At the r²SCAN+rVV10 level, K2MoO2S2 (C2/c) shows an energy above hull (E_hull) of 0.0 meV atom⁻¹, an atomization energy per atom of 4.53 eV atom⁻¹ and a ρ of 2.86 g/cm3.
At the r²SCAN+rVV10 level, Gd4Te3Se4 (C2/m) shows a ΔE_f of -1.81 eV atom⁻¹.
At the HSE06+D3(BJ) level, tin platinum telluride (SnPt3Te8) (C2/m) shows a calculated E_g of 0.00 eV.
At the HSE06 level, magnesium mercury zinc selenide (MgHgZn2Se4) (I-42m) shows a directional harmonic mean hole mass ⟨1/m_h*⟩⁻¹ of 0.331 m₀, a Hill shear modulus of 21.79 GPa, a polycrystalline Young's modulus (Hill) of 57.78 GPa, a C11 of 71.59 GPa, a C12 of 45.77 GPa and a C13 of 46.68 GPa.
At the r2SCAN level, a (31-2) slab of palladium copper telluride (Pd6CuTe) (C2/m) shows an E_surf of 1.19 J/m².
At the r2SCAN level, intermetallic La3Ag2Zn2 (Immm) shows a stiffness coefficient c11 of 51.3 GPa, a stiffness coefficient c12 of 32.0 GPa, a stiffness coefficient c13 of 36.4 GPa, a stiffness coefficient c22 of 98.1 GPa, a stiffness coefficient c23 of 38.6 GPa and a stiffness coefficient c33 of 72.8 GPa.
At the r2SCAN level, the (010) orthorhombic NiMnGe surface (Pnma) (t_film = 7.3 Å) shows a ⟨d_NN⟩ of 2.392 Å, a vertical distance between the film's topmost and bottommost nuclei of 6.259 Å and a closest atom–atom distance of 2.253 Å.
According to r2SCAN, lithium indium oxide (LiInO2) (R-3m) has a magnetic moment per atom of 0.00 μB per atom.
At the HSE06 level, a random alloy of LiNb0.125Ta0.875O3 (R3c) shows an energy gap to the conduction band edge at the zone-boundary point k = (0, 0.5, 1) of 5.34 eV, a conduction band edge near k = (0, 0.12, 0.01) relative to the VBM of 5.35 eV, a conduction band edge near k = (0.23, 0.38, 1) relative to the VBM of 5.40 eV, a conduction band edge near k = (0.26, 0.27, 0.64) relative to the VBM of 5.47 eV and a conduction band edge near k = (0.23, 0.13, 0.13) relative to the VBM of 5.54 eV.
At the r²SCAN+rVV10 level, ZnHgSeS (R3m) shows a sulfur 3p occupation number per atom of 5.1 and a centre of gravity of the occupied S 3p states with respect to the top of the valence band of -2.78 eV.
At the r2SCAN level, Sn6SiO8 (P6_3mc) shows an energy above hull (E_hull) of 45 meV atom⁻¹, an atomization energy per atom of 4.81 eV atom⁻¹, a ρ of 5.24 g/cm3 and a DFT+SOC formation energy of -1.671 eV atom⁻¹.
According to r2SCAN, intermetallic Nb3Mn5Co3Al (P3m1) has a compression modulus of 143 GPa.
According to r²SCAN+rVV10, Cs2Bi2US6 (C2/m) has a calculated minimum direct energy gap of 1.10 eV and a calculated energy gap including spin-orbit interaction of 0.63 eV.
According to HSE06, calcium lanthanum titanium oxide (Ca3LaTi4O12) (Pm) has a calculated E_g (one spin channel) of 4.43 eV.
According to r²SCAN+rVV10, cesium vanadium phosphide (Cs6VP4) (P6_3mc) has a DOS at the Fermi level of 0.58 per eV per atom.
At the HSE06 level, ZnCd2AsI3 (Pm) shows a calculated E_g of 1.86 eV.
According to r2SCAN, the (110) surface of Y2FeGaC (P4/mmm) (ending in 2 Y over FeGaC) has a workfunction of 3.22 eV.
At the WC level, manganese boride (MnB4) (Immm) (sheared by +4.5% between the [001] and [100] axes) shows a DOS near E_F (about ±0.2 eV) of 0.151 states/eV per atom, a spin polarisation in the vicinity of the Fermi level of -15.15 % and a highest spin moment of any atom of 0.565 μB.
Experimentally, ZnAs2 (P21/c) has a volume of 23.29 Å³/atom (diffraction). According to rev-vdW-DF2, monoclinic ZnAs2 has an atomic volume of 23.7 Å^3/atom.
According to AFQMC on cohesion (against r²SCAN), yttrium aluminum nitride (YAl7N8) (Cm) has an auxiliary-field quantum Monte Carlo correction to the cohesive energy of 0.05 eV atom⁻¹.
At the r²SCAN+rVV10 level, NH4Be2BO3F2 (R3) shows an effective mass of electrons of 0.58 m₀.
According to B3PW91, Al3GaSbAs3 (P3m1) has a calculated min. direct gap of 1.088 eV.
At the Eliashberg theory (on r²SCAN's linear response, with PBEsol's spin-orbit correction) level, Nb2PdTe6 (C2/m) (spin-orbit: if heavy) shows an intrinsic coherence length ξ_0 (r²SCAN, SOC-corrected where applicable) of 103 nm and a λ × mean-squared phonon energy from r2SCAN (SOC correction included, if any) of 78 meV².
According to r²SCAN+rVV10, C6HCl6N (Pbcm) has an effective mass of electrons of 4.80 m₀.